{"compound": "hexagonal close-packed rhenium", "system": "-3% biaxial strain in the (10-10) plane", "method": "PBEsol", "resistivity at 300 K [μΩ cm]": 14.4, "experiment": "unstrained Re (P63/mmc): resistivity = 17.2 μΩ cm (polycrystal, 273 K, handbook value)"}
{"compound": "C15 YIr2", "method": "r2SCAN", "resistivity at 300 K [μΩ cm]": 74.4}
{"compound": "NiAs-type SnCu", "space_group": "P6_3/mmc", "system": "+1% uniaxial strain along [0001]", "method": "PBEsol", "resistivity at 300 K [μΩ cm]": 5.6}
{"compound": "NaCl-type tin monoarsenide", "system": "at 4.5 GPa", "method": "PBEsol", "resistivity at 300 K [μΩ cm]": 5.6, "experiment": "SnAs (Fm-3m) at ambient pressure: resistivity = 50 μΩ cm (298 K)"}
{"compound": "C1 Mo1 W1", "space_group": "P3m1", "method": "PBEsol", "resistivity at 300 K [μΩ cm]": 11.9}
{"compound": "Mg1 N2 Ni6 Zn1", "space_group": "Fm-3m", "method": "PBEsol", "resistivity at 300 K [μΩ cm]": 81.0}
{"compound": "fcc iridium", "space_group": "Fm-3m", "method": "r2SCAN", "resistivity at 300 K [μΩ cm]": 4.7, "experiment": "resistivity = 5.3 μΩ cm (298 K, near room temperature)"}
{"compound": "Al2 Ni1 Rh1", "space_group": "P4/mmm", "method": "r2SCAN", "resistivity at 300 K [μΩ cm]": 9.4}